Calculated properties

## Sr6NiAu2 (space group #148)
r2SCAN results
unsigned quadrupole coupling constant (QCC) of Ni: 2.78 MHz
highest Ni NQR frequency: 1.39 MHz

## SrCaCuGeSi2 (space group Fmmm)
r2SCAN results
unsigned quadrupole coupling constant (QCC) of Ca: 0.284 MHz
highest Ca NQR frequency: 0.057 MHz
main component Vzz of the EFG tensor at Cu: 4.92 ×10²¹ V/m²
electric field gradient asymmetry η at the copper nucleus: 0.37
unsigned quadrupole coupling constant (QCC) of Cu: 26.2 MHz
highest Cu NQR frequency: 13.4 MHz

## La4Co2Pd (space group #122)
r2SCAN results
unsigned quadrupole coupling constant (QCC) of Co: 84.6 MHz
highest Co NQR frequency: 16.5 MHz
main component Vzz of the EFG tensor at Pd: -9.69 ×10²¹ V/m²
electric field gradient asymmetry η at the palladium nucleus: 0.00
unsigned quadrupole coupling constant (QCC) of Pd: 155 MHz
highest Pd NQR frequency: 46.4 MHz

## Hf6MnAl2 (space group P-62m)
r2SCAN results
unsigned quadrupole coupling constant (QCC) of Al: 11.2 MHz
highest Al NQR frequency: 3.37 MHz

## LaNi2B2 (space group #15)
r2SCAN results
unsigned quadrupole coupling constant (QCC) of Ni: 13.0 MHz
highest Ni NQR frequency: 7.24 MHz
main component Vzz of the EFG tensor at B: 0.89 ×10²¹ V/m²
electric field gradient asymmetry η at the boron nucleus: 0.59
unsigned quadrupole coupling constant (QCC) of B: 0.870 MHz
highest B NQR frequency: 0.459 MHz

## Ba5Re3O15Br (space group P63cm)
r2SCAN results
unsigned quadrupole coupling constant (QCC) of Br: 2.90 MHz
highest Br NQR frequency: 1.45 MHz

## NaGaO2 (space group #166)
r2SCAN results
unsigned quadrupole coupling constant (QCC) of Ga: 9.43 MHz
highest Ga NQR frequency: 4.72 MHz
main component Vzz of the EFG tensor at O: -2.62 ×10²¹ V/m²
electric field gradient asymmetry η at the oxygen nucleus: 0.00
unsigned quadrupole coupling constant (QCC) of O: 1.62 MHz
highest O NQR frequency: 0.487 MHz
measured: NaGaO2 (Pna21): quadrupole coupling = 5.84 MHz (for Ga, for ⁶⁹Ga, by solid-state NMR, on a powder)

## KBePuSe3 (space group #11)
r2SCAN+rVV10 results
unsigned quadrupole coupling constant (QCC) of Be: 0.375 MHz
highest Be NQR frequency: 0.190 MHz

## Zr3RhAl3Ge2 (space group #189)
r2SCAN results
unsigned quadrupole coupling constant (QCC) of Al: 7.91 MHz
highest Al NQR frequency: 2.32 MHz
main component Vzz of the EFG tensor at Ge: -7.12 ×10²¹ V/m²
electric field gradient asymmetry η at the germanium nucleus: 0.00
unsigned quadrupole coupling constant (QCC) of Ge: 33.8 MHz
highest Ge NQR frequency: 5.63 MHz

## Cu3VO4 (space group #121)
r2SCAN results
unsigned quadrupole coupling constant (QCC) of O: 0.119 MHz
highest O NQR frequency: 0.035 MHz

## CrMnAlC (space group #164)
r2SCAN results
unsigned quadrupole coupling constant (QCC) of Mn: 5.87 MHz
highest Mn NQR frequency: 1.76 MHz
main component Vzz of the EFG tensor at Al: -3.14 ×10²¹ V/m²
electric field gradient asymmetry η at the aluminum nucleus: 0.00
unsigned quadrupole coupling constant (QCC) of Al: 11.1 MHz
highest Al NQR frequency: 3.34 MHz

## CaAlTeO6 (space group P-31c)
r2SCAN results
unsigned quadrupole coupling constant (QCC) of O: 5.17 MHz
highest O NQR frequency: 1.50 MHz

## Nb2Mn21B6 (space group #225)
r2SCAN results
unsigned quadrupole coupling constant (QCC) of B: 0.453 MHz
highest B NQR frequency: 0.229 MHz

## MgPdAl (space group #57)
r2SCAN results
unsigned quadrupole coupling constant (QCC) of Pd: 56.3 MHz
highest Pd NQR frequency: 16.5 MHz
main component Vzz of the EFG tensor at Al: 2.46 ×10²¹ V/m²
electric field gradient asymmetry η at the aluminum nucleus: 0.65
unsigned quadrupole coupling constant (QCC) of Al: 8.72 MHz
highest Al NQR frequency: 2.44 MHz

## AlNb(PO4)2(SO4) (space group #9)
r2SCAN results
unsigned quadrupole coupling constant (QCC) of Nb: 59.9 MHz
highest Nb NQR frequency: 9.64 MHz
main component Vzz of the EFG tensor at S: -2.61 ×10²¹ V/m²
electric field gradient asymmetry η at the sulfur nucleus: 0.38
unsigned quadrupole coupling constant (QCC) of S: 4.38 MHz
highest S NQR frequency: 2.24 MHz

## Ca2NbNi3As4 (space group P-4m2)
r2SCAN results
unsigned quadrupole coupling constant (QCC) of Nb: 10.5 MHz
highest Nb NQR frequency: 1.74 MHz

## Na2TiCl6 (space group R-3)
r2SCAN+rVV10 results
unsigned quadrupole coupling constant (QCC) of Ti: 0.469 MHz
highest Ti NQR frequency: 0.101 MHz
main component Vzz of the EFG tensor at Cl: 7.90 ×10²¹ V/m²
electric field gradient asymmetry η at the chlorine nucleus: 0.01
unsigned quadrupole coupling constant (QCC) of Cl: 15.6 MHz
highest Cl NQR frequency: 7.80 MHz

## Ti3VRu2 (space group #123)
r2SCAN results
unsigned quadrupole coupling constant (QCC) of Ru: 25.5 MHz
highest Ru NQR frequency: 7.64 MHz

## LiScHfS4 (space group Imma)
r2SCAN results
unsigned quadrupole coupling constant (QCC) of Sc: 5.01 MHz
highest Sc NQR frequency: 1.05 MHz
main component Vzz of the EFG tensor at Hf: -6.71 ×10²¹ V/m²
electric field gradient asymmetry η at the hafnium nucleus: 0.12
unsigned quadrupole coupling constant (QCC) of Hf: 547 MHz
highest Hf NQR frequency: 117 MHz

## AgCu2TiS4 (space group #121)
r2SCAN results
unsigned quadrupole coupling constant (QCC) of S: 6.31 MHz
highest S NQR frequency: 3.16 MHz

## Ta2Ru5AlB2 (space group #127)
r2SCAN results
unsigned quadrupole coupling constant (QCC) of Al: 2.10 MHz
highest Al NQR frequency: 0.631 MHz
main component Vzz of the EFG tensor at B: 0.19 ×10²¹ V/m²
electric field gradient asymmetry η at the boron nucleus: 0.53
unsigned quadrupole coupling constant (QCC) of B: 0.191 MHz
highest B NQR frequency: 0.100 MHz

## CdCl2·H2O (space group #63)
r2SCAN+rVV10 results
unsigned quadrupole coupling constant (QCC) of Cl: 14.6 MHz
highest Cl NQR frequency: 7.32 MHz

## Ag3Br2Cl2 (space group #2)
r2SCAN+rVV10 results
unsigned quadrupole coupling constant (QCC) of Cl: 21.3 MHz
highest Cl NQR frequency: 10.7 MHz

## KCuTeSe3 (space group #11)
r2SCAN+rVV10 results
unsigned quadrupole coupling constant (QCC) of Cu: 12.1 MHz
highest Cu NQR frequency: 6.13 MHz
main component Vzz of the EFG tensor at Te: -9.22 ×10²¹ V/m²
electric field gradient asymmetry η at the tellurium nucleus: 0.72

## TiCoNiPt (space group #47)
r2SCAN results
unsigned quadrupole coupling constant (QCC) of Co: 29.4 MHz
highest Co NQR frequency: 6.03 MHz
main component Vzz of the EFG tensor at Ni: -0.21 ×10²¹ V/m²
unsigned quadrupole coupling constant (QCC) of Ni: 0.839 MHz
highest Ni NQR frequency: 0.420 MHz

## Ti2NiIrCu2Ga2 (space group P-4m2)
r2SCAN results
unsigned quadrupole coupling constant (QCC) of Ni: 0.601 MHz
highest Ni NQR frequency: 0.301 MHz
main component Vzz of the EFG tensor at Ga: -0.66 ×10²¹ V/m²
electric field gradient asymmetry η at the gallium nucleus: 0.43
unsigned quadrupole coupling constant (QCC) of Ga: 2.73 MHz
highest Ga NQR frequency: 1.41 MHz

## RuO2 (space group #60)
r2SCAN results
unsigned quadrupole coupling constant (QCC) of O: 2.85 MHz
highest O NQR frequency: 0.802 MHz

## SrRuOsP2 (space group I-4m2)
r2SCAN results
unsigned quadrupole coupling constant (QCC) of Ru: 75.1 MHz
highest Ru NQR frequency: 22.5 MHz
main component Vzz of the EFG tensor at P: -0.84 ×10²¹ V/m²

## GeO (space group #44)
r2SCAN+rVV10 results
unsigned quadrupole coupling constant (QCC) of O: 5.33 MHz
highest O NQR frequency: 1.59 MHz

## FeSnF6·6H2O (space group #148)
r2SCAN+U+rVV10 results
unsigned quadrupole coupling constant (QCC) of O: 9.11 MHz
highest O NQR frequency: 2.55 MHz
main component Vzz of the EFG tensor at F: 11.0 ×10²¹ V/m²
electric field gradient asymmetry η at the fluorine nucleus: 0.24

## EuAuAs (space group #194)
r2SCAN results
unsigned quadrupole coupling constant (QCC) of As: 126 MHz
highest As NQR frequency: 62.9 MHz

## Rb2HfMoN4 (space group #82)
r2SCAN results
unsigned quadrupole coupling constant (QCC) of Mo: 0.994 MHz
highest Mo NQR frequency: 0.298 MHz
main component Vzz of the EFG tensor at N: -1.58 ×10²¹ V/m²
electric field gradient asymmetry η at the nitrogen nucleus: 0.44
unsigned quadrupole coupling constant (QCC) of N: 0.781 MHz
highest N NQR frequency: 0.672 MHz